The atomic electron affinity of Rb is 0.49 eV.

Sr has an atomic electron affinity of 0.052 eV.

Tables give the atomic electron affinity of Y as 0.31 eV.

The element Zr has an atomic electron affinity of 0.43 eV.